First-principles data

Hf6ScZr (space group No. 38) by r²SCAN => unscreened intraband plasma energy 3.59 eV, smallest principal value of unscreened ħω_p 3.44 eV, energy of the lowest plasmon mode 8.87 eV, solar absorptance at zero transmittance 42 %, visible light transmittance of a 10 nm film 18 %, hyperbolic spectral bandwidth Δ(ħω) 0.00 eV
B2Co3Ta (space group No. 74) by r²SCAN (remark: metallic, and in good metals electrons carry most of the heat) => B/G ratio 1.67, longitudinal wave velocity 6.90 km/s, transverse speed of sound 3.98 km/s, Debye velocity 4.42 km/s, Debye temperature (ΘD) 619 K, minimum lattice thermal conductivity 1.8 W/(m K)
Ca6O8V (space group No. 139) by r2SCAN+U => K 116 GPa
SnSb2Se2Te2 (space group I-4m2) by PET-OMat-S (machine-learned potential) => ΔEf -0.11 eV atom⁻¹
HNbSSe (space group No. 160), superlattice with 2/2 periodicity by rVV10 => ΔEf -0.82 eV atom⁻¹
Ga3LiP4Sn (space group No. 156), temperature: 300 by Boltzmann equation in PET-MAD, on a structure that the potential relaxed and DFT didn't => relative coherence contribution to the lattice thermal conductivity at 300 K (BTE, machine-learned potential) 1.19 %, relative contribution of four-phonon processes to the scattering of heat-carrying modes at 300 K, from the Boltzmann transport equation with a machine-learned potential 8.5 %, phonon mean free path at which the normalized cumulative κL reaches 0.5 (BTE with an MLFF, T = 300 K) 83.0 nm, 300 K lattice thermal conductivity (LTC) along a from the Peierls–Boltzmann equation using a machine-learned potential 17.97 W/(m K), lattice thermal conductivity along the b axis at 300 K from the Boltzmann transport equation with a machine-learning potential 17.97 W/(m K), c-axis lattice thermal conductivity at 300 K from the Boltzmann transport equation with a machine-learned potential 2.96 W/(m K)
MnNiCl6 (space group P-31m) by PBE0 => magnetization M 0.62 Bohr magnetons per atom
Al2CaGa2Sm (space group No. 44) by r2SCAN with the coupling to phonons => electronic heat capacity coefficient γel (r2SCAN functional) 11.73 mJ/(mol K²)
CuFe4V5 (space group No. 123) by r²SCAN (remark: doubtful: it relaxed to a cell whose proportions differ from the given one's by over 8%) => magnetization M 0.01 Bohr magnetons per atom
MgMnO4Sn (space group No. 74) by r2SCAN+U => energy above hull (E_hull) 0.0 meV per atom, mass density 5.17 g cm⁻³, DFT+SOC formation energy -2.306 eV atom⁻¹
CTeY2 (space group No. 194) by r²SCAN => average QTAIM charge of Y 1.82 e, average QTAIM charge of C -2.31 e, average QTAIM charge of Te -1.32 e
vanadium oxydifluoride (space group No. 1) by r2SCAN+U => C45 1.4 GPa, C46 0.9 GPa, C56 -27.3 GPa
Ag3Au12Al (space group P4/mmm) by r²SCAN => 450 nm reflectance 46 %, 550 nm reflectance 72 %, 633 nm reflectance 89 %, 650 nm reflectance 89 %
xenotime YPO4 (space group I41/amd), Hf on Y's site by r2SCAN with HSE06 band edges => number of unpaired electrons (q = +1) 0.00, number of unpaired electrons (q = 0) 1, number of unpaired electrons (q = -1) 2
amorphous Si87N13 (2.238 g/cc) by r2SCAN+rVV10 (remark: a learned potential made the glass) => Young's modulus of elasticity 114.791 GPa, average number of nearest neighbors per atom 3.817, mean bond length 2.264 Å, energy of formation ΔEf 0.054 eV atom⁻¹, pressure P -3.557 GPa
tetragonal Bi2Pd by rev-vdW-DF2 => volume 24.9 Å³ per atom [experiment: volume = 24.46 Å³/atom (diffraction)]
O5PTeTl (space group No. 2), T/K = 300 by r²SCAN => lattice thermal conductivity κL 1.1 W/(m K), isotopically pure lattice thermal conductivity 1.1 W/(m K), lattice thermal conductivity κL for 100 nm grains 0.98 W/(m K), lattice contribution to the thermal diffusivity 0.60 mm²/s, CV 1.80 MJ/(m³ K), heat-capacity-weighted anharmonic phonon linewidth as a percentage of frequency 4.3
Cs2Cu2GeBr6 (space group C2/m) by r2SCAN+rVV10 => hole mass along an axis tilted 13° from [10−1] 1.4 m_e, hole effective mass along [010] 1.9 m_e, hole mass along an axis tilted 21° from [101] 4.3 m_e
Ca6SeTe2S3 (space group C2) by AM05 => directional harmonic mean hole mass ⟨1/mh*⟩⁻¹ 0.399 m_e
ScNbNi2Sn2 (space group R3m) by r²SCAN => vibrational Helmholtz free energy at 50 K 34 meV per atom, vibrational Helmholtz free energy at 100 K 32 meV per atom, vibrational Helmholtz free energy at 200 K 16 meV per atom, vibrational Helmholtz free energy at 298 K -10 meV per atom, vibrational Helmholtz free energy at 600 K -133 meV per atom, vibrational Helmholtz free energy at 1000 K -356 meV per atom
aluminum monoxycarbide (space group No. 33), T/K = 300 by r²SCAN => frequency at 50% cumulative lattice thermal conductivity for 100 nm grains 193 1/cm, frequency at 90% cumulative lattice thermal conductivity for 100 nm grains 352 1/cm
BaAl4Sb2O12 (space group I4/m) by r²SCAN => rms displacement of O along c at 298 K 0.061 Å, root mean square atomic displacement (O, ⊥ c, 298 K) 0.070 Å
As4HfPd4Zr2 (space group No. 6), p-type transport by r2SCAN with spin–orbit coupling (remark: The undoped crystal's own electrons and holes change the coefficient by 10 μV/K or more up to 10²⁰ per cm³ at 300 K, up to 10²¹ at 600 K and up to 10²¹ at 900 K, and the second set's often at heavier doping and lower temperature too. Those values, of which some even have their sign reversed, hang on the overlap, and on giving electrons and holes the same relaxation time. r2SCAN can close a real gap. HSE06 gives these bands no gap) => Seebeck coefficient (1e+18 cm⁻³ doping, 900 K) 8 μV K⁻¹, Seebeck coefficient (1e+19 cm⁻³ doping, 900 K) 9 μV K⁻¹, Seebeck coefficient (1e+20 cm⁻³ doping, 900 K) 14 μV K⁻¹, Seebeck coefficient (1e+21 cm⁻³ doping, 900 K) 44 μV K⁻¹
BaGe2Sn3 (space group No. 191) by HISS+SOC => computed bandgap energy 0.00 eV